| compound | unit cell volume, measured |
|---|---|
| ThSe2 (Pnma, 12 atoms per cell, diffraction) | 304.9 Å³, or 25.41 Å³ per atom |